Simulation summary

| crystal | symmetry | case | observed | method | remark | result |
|---|---|---|---|---|---|---|
| Ti5Ta5Ge6 | Amm2, No. 38 | - | - | r2SCAN meta-GGA | - | 3d orbital population per Ti atom (occupied states) 3.0; normalized first moment of the occupied Ti 3d projected density of states about EF -1.78 eV; 5d orbital population per Ta atom (occupied states) 4.1; normalized first moment of the occupied Ta 5d projected density of states about EF -2.34 eV; 4s orbital population per Ge atom (occupied states) 1.3; normalized first moment of the occupied Ge 4s projected density of states about EF -9.54 eV |
| CoGaBrCl4 | P-1, No. 2 | - | - | r²SCAN+U+rVV10 | - | valence-band separation Ev1 − Ev2 within the VBM spin channel 0.18 eV |
| lithium fluoride (100) deposited on sodium fluoride (100) | - | - | - | r²SCAN+rVV10 with HSE06 band edges | - | valence band offset (LiF relative to NaF) -1.02 eV; conduction band offset (LiF relative to NaF) 1.99 eV |
| CaCr2(P2O7)2 | P1, No. 1 | - | - | r²SCAN+U | - | conduction-band effective mass along c 1.0 mₑ |
| In2SeI4 | I4/mmm, No. 139 | - | - | PET-OMat-S (machine-learned potential) | - | wavenumber of the lowest-lying optical phonon at the Brillouin zone centre (negative if imaginary) 17.61 1/cm |
| CuMgF5 | P21/c | - | - | r²SCAN shifted to the HSE06 gap | - | n∞ 1.65; electronic dielectric constant 2.72; index of refraction at 589 nm 1.71; Δn (long-wavelength limit) 0.062; refractive-index anisotropy at 589 nm 0.085; constringence 14 |
| NaHCl2 | Pnnm, No. 58 | - | - | DD-r²SCANH | - | theoretical bandgap 9.19 eV |
| SrCu4SbP2 | P4/mmm, No. 123 | - | - | r2SCAN meta-GGA | - | theoretical bandgap 0.00 eV |
| ScMg3Zr3 | P6_3/m, No. 176 | - | - | r2SCAN meta-GGA | - | Mg–Zr nearest-neighbor distance 3.12 Å; Sc–Zr nearest-neighbor distance 3.12 Å |
| RbHgInI4 | C2/m, No. 12 | - | - | r²SCAN+rVV10 | - | average Bader volume per Rb atom 31.8 Å^3; average Bader volume per Hg atom 44.3 Å^3; average Bader volume per In atom 21.9 Å^3; average Bader volume per I atom 54.3 Å^3 |
| MgPtPdGe | F-43m | (110) surface, 6.6 Å film | - | r²SCAN+rVV10 | - | WF 4.49 eV |
| AuAsTeO6 | P-31c, No. 163 | - | - | r2SCAN meta-GGA | - | CIE 1976 lightness 45; a* -3; b* (CIELAB color) 6; colour coordinate C* (CIELAB) 7 |
| C12H11NO2 | P-1, No. 2 | - | - | r²SCAN+rVV10 | - | E_hull 225 meV per atom; cohesive energy per atom 5.08 eV per atom; crystal density 1.38 g cm⁻³ |
| LiCl3 | P2_1/m, No. 11 | - | - | r²SCAN+rVV10 | - | electron effective mass parallel to the layers 3.2 mₑ; electron density-of-states effective mass 6.7 mₑ; effective conduction band density of states (300 K) 4.3e+20 per cm³; energy offset of the second conduction band from the first 0.80 eV; hole mass 2.9 mₑ; in-plane mh* 2.1 mₑ |
| Si0.94P0.06O2.03 glass | - | - | - | r²SCAN with HSE06's shift | a learned potential made the glass | theoretical Tauc gap 7.615 eV; index of refraction at 633 nm 1.467 |
| ZrAsP | C2/m | - | - | r2SCAN meta-GGA | - | net magnetization 0.00 Bohr magnetons per atom |
| MgIn5Ga4 | P4/mmm, No. 123 | - | - | r2SCAN meta-GGA | - | enthalpy of formation 0.07 eV per atom |
| CoIrSi4 | I4_1/amd, No. 141 | - | - | DFT (PBEsol) | - | incompressibility 189 GPa |
| LaNi12B6 | Cmc2_1, No. 36 | - | volume 10.37 Å³/atom (diffraction) | HSE06+D3 | - | mean atomic volume 9.7 Å³ per atom |
| TiGeO4 | Cmmm, No. 65 | substitutional Nd impurity at the Ti site, growth conditions most conducive to defect formation | - | r²SCAN with HSE06 band edges | - | energy of formation for net charge +1 with the electron chemical potential at the VBM 4.41 eV; energy of formation for net charge -1 with the electron chemical potential at the VBM 5.48 eV |
| C11H15BINO4 | P2_1, No. 4 | - | - | r²SCAN+rVV10 | - | magnitude of e²qQ/h at the N site 1.11 MHz; highest-frequency N NQR line 1.07 MHz; electric field gradient (EFG) Vzz at iodine nuclei 107 ×10²¹ V/m²; ηQ(I) 0.11; magnitude of e²qQ/h at the I site 1782 MHz; highest-frequency I NQR line 533 MHz |
| NaY(PO4)F | C2/m, No. 12 | - | - | r2SCAN meta-GGA | - | pressure derivative of the band gap 58.4 meV/GPa; theoretical volumetric deformation potential of the energy gap -6.64 eV; bulk modulus −V(∂P/∂V) 114 GPa |
| MgAlO(PO4) | P21/c | - | - | r2SCAN meta-GGA | - | mean phonon frequency ⟨ω⟩ for Mg atoms 317 1/cm; mean phonon frequency ⟨ω⟩ for Al atoms 490 1/cm; mean phonon frequency ⟨ω⟩ for P atoms 660 1/cm; mean phonon frequency ⟨ω⟩ for O atoms 531 1/cm |
| CaYIO6 | P-31c, No. 163 | - | - | HSE06 hybrid DFT | - | theoretical smallest direct band-gap energy Eg,dir 4.71 eV; bandgap calculated with spin–orbit coupling (SOC) 4.67 eV; theoretical lowest direct bandgap including spin-orbit interaction 4.71 eV |